Calculated properties

bcc Mo, (001) biaxial strain, ε = -0.8% by LDA → resistivity–mean free path product in the basal plane 5.716 10⁻¹⁶ Ω m², c-axis resistivity scaling figure of merit (ρ_0λ) 5.715 10⁻¹⁶ Ω m²
U-Mo-Be compound UMo25Be (space group R3m, rhombohedral) by the learned potential PET-OMATPES, at its own relaxed structure and not DFT's → equilibrium volume predicted by a machine-learned interatomic potential 15.70 A^3/atom, formation energy from a machine learning potential at its own optimized geometries 0.076 eV per atom, ML-potential decomposition energy (negative if stable, all structures relaxed with the same potential) 95 meV/atom
fluorite CdF2 (space group Fm-3m, cubic), at a pressure of 9 GPa by PBE0@PBE → calculated E_g 6.16 eV [measured: CdF2 (Fm-3m) at ambient pressure: band gap 7.8 eV (an indirect gap, at an unstated temperature)]
TaVC2 (space group R-3m) by r2SCAN → avg. imaginary dielectric constant from band-to-band transitions (800–2500 nm) 46.9, spectrally averaged (700–1350 nm) volume-normalised absorption of a small nanosphere in water 5.4 μm² per μm³, spectrally averaged (400–700 nm) volume-normalised absorption of a small nanosphere in water 14.9 μm² per μm³
LuAlO3 (space group P63/mmc), -1% biaxial strain in the (10-10) plane by r2SCAN → volume per atom 11.2 A^3/atom
nickel chromium chloride Ni4CrCl10 (space group Pnnm, orthorhombic) by r²SCAN+U+rVV10 → net spin moment 0.00 μB per atom
CsCl-type ScAg by PBEsol → dimensionless electron–phonon coupling λ_el-ph 0.389, electron mean free path at room temperature 4.937 nm
cesium copper bromide CsCu2Br3 (space group Cmcm, orthorhombic) by HSE06 → calculated minimum direct band gap 3.09 eV [measured: optical gap 3.89 eV (powder, photoluminescence excitation peak at room temperature)]
Lu2GaScS6 (space group P-6m2) by LDA → crystallographic density D_x 5.029 g/cc, ⟨d_NN⟩ 2.468 Å, cell length a 4.075 Å, c-axis lattice parameter 15.09 Å, mean first-shell distance ⟨R⟩ for the S site 2.512 Å
Cu3Ir (space group Pm-3m) by PET-MAD-S 1.6 (machine-learned potential) → B_0 191 GPa
Y2SbO2 (space group I4/mmm, tetragonal) by r2SCAN → crystallographic density D_x 5.61 g/cc, formation energy ΔE_cp relative to the most competing phases -20 meV/atom, cohesion energy 6.27 eV per atom, DOS at the Fermi level 0.13 per eV per atom
yttrium thorium selenide YTh2Se4 (space group C2/m, monoclinic) by r²SCAN+rVV10 → net spin moment 0.00 μB per atom